Simulation summary

We ran GGA-PBEsol on ZnO [F-43m] and found that its bulk modulus B$_0$ is 147 GPa. In the lab, ZnO (wurtzite (B4), P63mc) shows a bulk modulus of 136 GPa (powder, 300 K, high-pressure XRD).